Computed values

r²SCAN gives Sr3ZnON2 (P4/mmm) a vibrational contribution to the entropy at 50 K of 16.1 J/(mol K), a vibrational contribution to the entropy at 100 K of 60.2 J/(mol K), a vibrational contribution to the entropy at 200 K of 139.3 J/(mol K), a vibrational contribution to the entropy at 298 K of 196.7 J/(mol K), a vibrational contribution to the entropy at 600 K of 310.1 J/(mol K) and a vibrational contribution to the entropy at 1000 K of 396.9 J/(mol K).
r²SCAN predicts that Mo2Ga2C (P63/mmc) has a vibrational contribution to the entropy at 50 K of 11.0 J/(mol K), a vibrational contribution to the entropy at 100 K of 41.0 J/(mol K), a vibrational contribution to the entropy at 200 K of 95.5 J/(mol K), a vibrational contribution to the entropy at 298 K of 135.5 J/(mol K), a vibrational contribution to the entropy at 600 K of 215.0 J/(mol K) and a vibrational contribution to the entropy at 1000 K of 277.0 J/(mol K).
r2SCAN+rVV10 predicts that Rb4PbBr6 (R-3c) has a vibrational contribution to the entropy at 50 K of 143 J/(mol K), a vibrational contribution to the entropy at 100 K of 298 J/(mol K), a vibrational contribution to the entropy at 200 K of 477 J/(mol K), a vibrational contribution to the entropy at 298 K of 585 J/(mol K), a vibrational contribution to the entropy at 600 K of 776 J/(mol K) and a vibrational contribution to the entropy at 1000 K of 915 J/(mol K).
r2SCAN+rVV10 gives Ba2S3 (I41md) a vibrational contribution to the entropy at 50 K of 30.0 J/(mol K), a vibrational contribution to the entropy at 100 K of 77.0 J/(mol K), a vibrational contribution to the entropy at 200 K of 145.5 J/(mol K), a vibrational contribution to the entropy at 298 K of 191.0 J/(mol K), a vibrational contribution to the entropy at 600 K of 275.5 J/(mol K) and a vibrational contribution to the entropy at 1000 K of 338.5 J/(mol K).
r²SCAN gives Mg2ZnSb2 (Ibam) a vibrational contribution to the entropy at 50 K of 31.5 J/(mol K), a vibrational contribution to the entropy at 100 K of 81.5 J/(mol K), a vibrational contribution to the entropy at 200 K of 154.5 J/(mol K), a vibrational contribution to the entropy at 298 K of 201.5 J/(mol K), a vibrational contribution to the entropy at 600 K of 287.0 J/(mol K) and a vibrational contribution to the entropy at 1000 K of 350.0 J/(mol K).
r²SCAN predicts that cubic Zn3N2 has a vibrational contribution to the entropy at 50 K of 10.5 J/(mol K), a vibrational contribution to the entropy at 100 K of 37.5 J/(mol K), a vibrational contribution to the entropy at 200 K of 87.0 J/(mol K), a vibrational contribution to the entropy at 298 K of 125.5 J/(mol K), a vibrational contribution to the entropy at 600 K of 204.0 J/(mol K) and a vibrational contribution to the entropy at 1000 K of 265.5 J/(mol K). Measurements on Zn3N2 (Ia-3) find a standard entropy of 140 J/(mol K).
r²SCAN predicts that LaBiCu2O2S2 (P4mm) has a vibrational contribution to the entropy at 50 K of 39.2 J/(mol K), a vibrational contribution to the entropy at 100 K of 100.8 J/(mol K), a vibrational contribution to the entropy at 200 K of 197.6 J/(mol K), a vibrational contribution to the entropy at 298 K of 266.4 J/(mol K), a vibrational contribution to the entropy at 600 K of 398.4 J/(mol K) and a vibrational contribution to the entropy at 1000 K of 498.4 J/(mol K).
r²SCAN gives trechmannite AgAsS2 a vibrational contribution to the entropy at 50 K of 26.8 J/(mol K), a vibrational contribution to the entropy at 100 K of 61.6 J/(mol K), a vibrational contribution to the entropy at 200 K of 113.6 J/(mol K), a vibrational contribution to the entropy at 298 K of 149.2 J/(mol K), a vibrational contribution to the entropy at 600 K of 216.0 J/(mol K) and a vibrational contribution to the entropy at 1000 K of 266.4 J/(mol K). When AgAsS2 (C2/c) is measured, the standard entropy is 150.5 J/(mol K) (298.15 K, evaluated compilation).
r²SCAN gives MgTiRhGa (F-43m) a vibrational contribution to the entropy at 50 K of 8.0 J/(mol K), a vibrational contribution to the entropy at 100 K of 32.8 J/(mol K), a vibrational contribution to the entropy at 200 K of 80.4 J/(mol K), a vibrational contribution to the entropy at 298 K of 115.2 J/(mol K), a vibrational contribution to the entropy at 600 K of 181.6 J/(mol K) and a vibrational contribution to the entropy at 1000 K of 231.6 J/(mol K).
r²SCAN gives Ba2YInO5 (Cmc21) a vibrational contribution to the entropy at 50 K of 24.3 J/(mol K), a vibrational contribution to the entropy at 100 K of 73.8 J/(mol K), a vibrational contribution to the entropy at 200 K of 167.4 J/(mol K), a vibrational contribution to the entropy at 298 K of 239.4 J/(mol K), a vibrational contribution to the entropy at 600 K of 384.3 J/(mol K) and a vibrational contribution to the entropy at 1000 K of 495.9 J/(mol K).
r2SCAN+rVV10 gives Zn2TeSe (P-4m2) a vibrational contribution to the entropy at 50 K of 22.8 J/(mol K), a vibrational contribution to the entropy at 100 K of 60.0 J/(mol K), a vibrational contribution to the entropy at 200 K of 116.4 J/(mol K), a vibrational contribution to the entropy at 298 K of 153.6 J/(mol K), a vibrational contribution to the entropy at 600 K of 222.0 J/(mol K) and a vibrational contribution to the entropy at 1000 K of 272.4 J/(mol K).
r²SCAN predicts that L21 SmAg2In has a vibrational contribution to the entropy at 50 K of 38.0 J/(mol K), a vibrational contribution to the entropy at 100 K of 88.8 J/(mol K), a vibrational contribution to the entropy at 200 K of 152.4 J/(mol K), a vibrational contribution to the entropy at 298 K of 191.2 J/(mol K), a vibrational contribution to the entropy at 600 K of 260.0 J/(mol K) and a vibrational contribution to the entropy at 1000 K of 311.2 J/(mol K).
r2SCAN+U+rVV10 gives RbCoCl3 (P63/mmc) a vibrational contribution to the entropy at 50 K of 30.5 J/(mol K), a vibrational contribution to the entropy at 100 K of 77.5 J/(mol K), a vibrational contribution to the entropy at 200 K of 148.0 J/(mol K), a vibrational contribution to the entropy at 298 K of 194.5 J/(mol K), a vibrational contribution to the entropy at 600 K of 279.5 J/(mol K) and a vibrational contribution to the entropy at 1000 K of 342.5 J/(mol K).
r²SCAN predicts that Mo2BC (Cmcm) has a vibrational contribution to the entropy at 50 K of 3.6 J/(mol K), a vibrational contribution to the entropy at 100 K of 16.4 J/(mol K), a vibrational contribution to the entropy at 200 K of 45.6 J/(mol K), a vibrational contribution to the entropy at 298 K of 71.6 J/(mol K), a vibrational contribution to the entropy at 600 K of 130.0 J/(mol K) and a vibrational contribution to the entropy at 1000 K of 178.0 J/(mol K).
r²SCAN predicts that SrSnV2O8 (C2/c) has a vibrational contribution to the entropy at 50 K of 20 J/(mol K), a vibrational contribution to the entropy at 100 K of 68 J/(mol K), a vibrational contribution to the entropy at 200 K of 166 J/(mol K), a vibrational contribution to the entropy at 298 K of 245 J/(mol K), a vibrational contribution to the entropy at 600 K of 419 J/(mol K) and a vibrational contribution to the entropy at 1000 K of 562 J/(mol K).
r²SCAN predicts that Nd2Ti2O5S2 (I4/mmm) has a vibrational contribution to the entropy at 50 K of 15 J/(mol K), a vibrational contribution to the entropy at 100 K of 60 J/(mol K), a vibrational contribution to the entropy at 200 K of 161 J/(mol K), a vibrational contribution to the entropy at 298 K of 243 J/(mol K), a vibrational contribution to the entropy at 600 K of 415 J/(mol K) and a vibrational contribution to the entropy at 1000 K of 550 J/(mol K).